Simulation summary

r2SCAN, with polar phonons by Feynman's polaron gives Ba2LuSbO6 in Fm-3m a mass of the electrons' large polaron of 0.538 mₑ and a mass of the holes' large polaron of 10.187 mₑ.
r2SCAN predicts that CaSiH in Cmcm has a density of 2.27 g/cm³, an energy above competing phases of 72 meV/atom, a cohesive energy of 3.51 eV/atom and a states at Fermi level of 0.22 per eV per atom.
LDA gives PtIn2 in Fm-3m a formation energy of -0.51 eV per atom.
PBE predicts that the (111) facet of Sr2Ir2Al in C2/c has a work function of 2.47 eV.
r2SCAN, quasi-harmonic to first order gives half-Heusler MgNiSb a mean linear thermal expansion at 300 K by r2SCAN of 13.6 10⁻⁶/K, a mean linear thermal expansion from 300 to 1000 K by r2SCAN of 14.4 10⁻⁶/K, a mean Grüneisen parameter at 300 K by r2SCAN of 1.72 and a thermal pressure coefficient at 300 K by r2SCAN of 3.67 MPa/K.
r2SCANh predicts that Li8Be3Ge4O15 in Cmc2_1 has a volume of 8.0 Å³ per atom.
r2SCAN predicts that Na2Mo6O17 in Immm (remark: the magnetic order is undecided) has a largest atomic moment of 0.14 μB, a magnetisation of 0.02 T and a size of the spin polarisation at Fermi level of 15 %.
REBO (force field) gives a free-standing 2D crystal of MoS2 (uniaxial strain εxx = +1.5%, x ∥ shortest lattice vector) a lowest optical phonon at the zone centre (negative if imaginary) of 281.7 cm⁻¹.
r2SCAN gives ScOCl in Pmmn an electronic permittivity of 3.43.
LDA predicts that NbRuPtTi in P4mm has a formation energy of -0.59 eV per atom.
PBEsol gives LuNb3H8 in Pm-3m a logarithmic mean energy of the phonons that couple of 13.9 meV, a London penetration depth without defects of 61 nm, a coherence length without defects of 690 nm and a product of λ and the phonons' mean square energy of 752 meV².
HSE06 gives half-Heusler LiAlSi (-1% isotropic strain within the (110) plane) a calculated band gap of 0.40 eV.
HSE06 predicts that CaNb2O6 in P-3 has a calculated least direct gap of 5.49 eV and a density of 4.45 g/cm³. As measured, CaNb2O6 (Pbcn) has a density of 4.72 g/cm³.
r2SCAN+rVV10 predicts that Ag2PbCdS4 in Pc has a bulk modulus of 57 GPa.
AM05 predicts that antiperovskite Ni3InN has a density of states within about 0.2 eV of the Fermi level of 0.363 states/eV per atom.
r2SCAN+U gives MnSbO4 in P2_1/c a formation energy of -1.81 eV per atom.
r2SCAN predicts that rutile GeO2 in P42/mnm (at 12 GPa) has a volume of 9.0 Å³ per atom. Measurements on GeO2 (P42/mnm) at ambient pressure find a volume of 9.22 Å³/atom (diffraction).
MACE-MPA-0 (machine-learned potential) gives Y4AlN5 in C2/m a formation energy of -1.47 eV per atom.
PBEsol+DMFT at 600 K with a fixed double counting predicts that Mn2Au5 in C2/m has a magnetic ions' share of the states at the poorer edge of the gap by DMFT, taken as 0 if there is no gap or a wide band sets it of 0.0 % and a mean lasting moment of the Mn atoms by DMFT of 3.9 μB.
r2SCAN predicts that CsGaSI2 in P-1 has a density of 3.76 g/cm³, an energy above competing phases of 30 meV/atom and a cohesive energy of 2.94 eV/atom.
G0W0 from r2SCAN (with r2SCAN's spin-orbit coupling added) gives LiYSe2 in R-3m a calculated least direct gap by G0W0 with spin-orbit coupling of 4.16 eV and a calculated excess of the least direct gap over the band gap by G0W0 with spin-orbit coupling of 1.27 eV.
PBE gives B3N2P in I-4m2 a lowest optical phonon at the zone centre (negative if imaginary) of 354.2 cm⁻¹, a mean electronic relative permittivity of 7.386 and a long-wavelength refractive index (mean over directions) of 2.718.
r2SCAN+D4 gives hexagonal MoTe2 a formation energy of -0.31 eV per atom. When MoTe2 (P21/m) is measured, the formation enthalpy is -84 kJ/mol (powder, 298.15 K, quoted from O'Hare and Hope).
r2SCAN, from the optical spectrum gives ScZr3Ni2 in Pmc2_1 a plasma energy of the free electrons of 2.52 eV.